Within AK13, ilmenite-type zinc metagermanate in R-3, No. 148 (remark: doubtful) is found to have an orientationally averaged effective hole mass (harmonic average) of 2.327 m₀. ZnIr2Si in Cmcm, No. 63 was studied in r2SCAN meta-GGA, where its Zn-site Vzz equals -3.40 ×10²¹ V/m², its EFG asymmetry parameter η at the Zn site equals 0.13, its magnitude of e²qQ/h at the Zn site equals 10.0 MHz, its highest-frequency Zn NQR line equals 3.00 MHz, its Si-site Vzz equals -4.03 ×10²¹ V/m² and its EFG asymmetry parameter η at the Si site equals 0.46. Within vdW-DF3-opt1, BeCsAs in P6_3/mmc, No. 194 is found to have a bulk modulus B of 40 GPa. Within r2SCAN0, LiYF4 in I41/a is found to have a polycrystalline shear modulus G of 35.8 GPa, a polycrystalline elastic modulus E of 94.8 GPa, an orientation-averaged Poisson's ratio of 0.325, an elastic stiffness coefficient c11 of 130 GPa, an elastic stiffness coefficient c12 of 59.4 GPa and an elastic stiffness coefficient c13 of 67.1 GPa. In experiments on it, the shear modulus is 32 GPa, the Young's modulus is 92 GPa (Voigt average of ultrasonic elastic constants), the Poisson's ratio is 0.31 (Voigt average of ultrasonic elastic constants), the C11 is 121 GPa (single crystal), the C12 is 60.9 GPa (ultrasonic) and the C13 is 52.6 GPa (tetragonal, single crystal, 298 K).